First-principles data

- AgCuSbS4 (space group Imma): PBEsol+DMFT largest persistent d-electron local moment in the paramagnet 0.071 μB, highest instantaneous on-site magnetic moment of the d electrons 0.502 μB
- Ca6Sn2Ge (space group P-62m): r2SCAN elastic stiffness constant C11 70.2 GPa, elastic stiffness constant C12 25.6 GPa, elastic stiffness constant C13 19.2 GPa, elastic stiffness constant C33 71.0 GPa, elastic stiffness constant C44 30.2 GPa
- Ca2Ag3Au (space group Cm): r2SCAN elastic stiffness constant C46 3.2 GPa
- CsMgAlP2 (space group C2/m): PET-MAD-S 1.6 (machine-learned potential) frequency of the lowest Γ-point optical mode (negative values denote imaginary frequencies) 40.38 cm⁻¹
- AlTi4Ge2AsO16 (space group Pmma): r2SCAN net magnetization 0.00 Bohr magnetons per atom
- Ca4AgIn3 (space group P4/mmm): r2SCAN (ρλ)_max (worst transport axis) 16.2 ×10⁻¹⁶ Ω m²
- Ba3HfO5 (space group P4/nmm): r2SCAN heat of formation -3.26 eV/atom
- Zr2Sn(1 0 1) surface (space group I4/mcm), t_film = 6.6 Å: PBEsol specific surface energy 1.67 J m⁻²
- Zr2CoCu (space group P21/m): r2SCAN atomic volume 16.9 Å³/atom
- NbCoIrGa (space group F-43m): r2SCAN net magnetization 0.50 Bohr magnetons per atom
- RhAuGa4 (space group Imma): r2SCAN Vzz(Rh) 0.68 ×10²¹ V/m², Rh-site field-gradient asymmetry parameter 0.39
- HgGeBiSb (space group I212121), 1 + 1 superlattice: TPSS D(E) averaged from about 0.4 eV below to about 0.4 eV above EF 0.176 states/eV per atom
- La7Ni5In6Ge3 (space group P-6): r2SCAN Vzz(Ge) 10.7 ×10²¹ V/m², Ge-site field-gradient asymmetry parameter 0.04, Ge quadrupolar coupling magnitude 50.5 MHz, max. NQR freq. (Ge) 8.42 MHz
- Cu2GaAlSe2S2 (space group C2), interstitial hydrogen: r²SCAN with HSE06 band edges number of unpaired electrons per defect of charge +1 0.00, number of unpaired electrons per defect of charge 0 1, number of unpaired electrons per defect of charge -1 0.00
- wurtzite ZnO (space group P6_3mc), hydrogen on the oxygen site: r²SCAN with HSE06 band edges (remark: further charges may be stable) donor ionization energy (0/+1) 0.03 eV; vs measured: ZnO (P63mc): defect level below the conduction band 30 meV (for H, donor, approximate, EPR)
- InCuGa2O4 (space group P-1), Br substituting for O (site 2 of 4), 1 in 16: r2SCAN average distance from the dopant site to its 4 nearest neighbors 2.755 Å, volume change per atom 9.447 %
- BaNiRuAs2 (space group I-4m2): r2SCAN L* 68, CIELAB a* 5, CIELAB b* 2, CIELAB chroma C* 6
- SnBi3Sb4 (space group Amm2): r²SCAN+rVV10 spectral width of the indefinite-permittivity range 0.19 eV, ⟨ε2^inter⟩ (800–2500 nm) 49
- Pt2ZrO6 (space group P4_2/mnm): r2SCAN heat of formation -1.60 eV/atom
- YIrCu (space group Imma): r2SCAN ħω_p 3.83 eV, root-mean-square Fermi velocity 4.50 ×10⁵ m/s, interconnect figure of merit ρλ 15.7 ×10⁻¹⁶ Ω m², minimum unscreened plasma frequency 3.64 eV, Drude plasma energy (maximum over directions) 4.04 eV, resistivity × MFP along the best axis 14.0 ×10⁻¹⁶ Ω m²
- CaAu4Zn2 (space group I4/mmm): r2SCAN ħω_p 5.73 eV, root-mean-square Fermi velocity 8.40 ×10⁵ m/s, interconnect figure of merit ρλ 14.5 ×10⁻¹⁶ Ω m², minimum unscreened plasma frequency 5.68 eV, Drude plasma energy (maximum over directions) 5.82 eV, resistivity × MFP along the best axis 14.3 ×10⁻¹⁶ Ω m²
- Be2V(PO4)2 (space group P2_1/c): r²SCAN+DMFT at 600 K relative DMFT spectral weight of the magnetic ions at the poorer gap edge (taken as 0 for no gap or a gap set by a wide band) 68 %
- Rb3Tl2I5 (space group C2/m), oxygen on the iodine site, growth environment most conducive to this defect, lattice site 2c (0, 0, 0.5): r²SCAN+rVV10 with HSE06 band edges defect formation enthalpy with the Fermi energy at midgap 1.08 eV
- Cd2Zn3Se3Te2 (space group R3m): PBEsol atomic volume 26.8 Å³/atom
- V2NbTa2C5 (space group R3m), neutral niobium on the tantalum site (site 2 of 2), 40-atom simulation cell, with respect to the elemental phases: HSE06 (remark: doubtful: it includes the strain energy of another functional's geometry) ΔEf 0.07 eV
- Y2PTe (space group R3m): r²SCAN+rVV10 atomic volume 25.8 Å³/atom
- Cs3TiF7 (space group P4/mbm): r2SCAN atomic volume 20.3 Å³/atom; vs measured: volume 20.60 Å³/atom (diffraction)
- ilmenite-type ZnSnO3 (space group R-3): an optimally tuned hybrid (PBE-based, with a spin-orbit correction) computed lowest direct band gap minus fundamental band gap from the optimally tuned hybrid 0.07 eV
- RbBiF6 (space group R-3), electrons as charge carriers: r²SCAN+SOC thermopower S with 1e+18 carriers/cm³ at 300 K -516 uV/K, thermopower S with 1e+19 carriers/cm³ at 300 K -320 uV/K, thermopower S with 1e+20 carriers/cm³ at 300 K -142 uV/K, thermopower S with 1e+21 carriers/cm³ at 300 K -37 uV/K
- P2/c ScNbO4(010)/Cmc2_1 Ge2ON2(010): r²SCAN+rVV10 with HSE06 band edges valence band offset (ScNbO4 relative to Ge2ON2) -1.24 eV, conduction band offset (ScNbO4 relative to Ge2ON2) -0.563 eV
- Sr2Zr7O16 (space group R-3): r2SCAN elastic stiffness constant C15 15.0 GPa
- Sn0.25Cd0.75S (space group P6_3mc), random solid solution: r²SCAN+rVV10 (remark: The cell didn't keep the structure that is given, since its atoms moved up to 2.0 Å from their sites and it was strained by 5%, so its values are those of a distorted form) enthalpy of mixing 14.7 meV/atom, solid-solution interaction parameter W 0.157 eV per shared site, theoretical density 4.74 g/cm^3, V/V_Vegard − 1 -2.6 %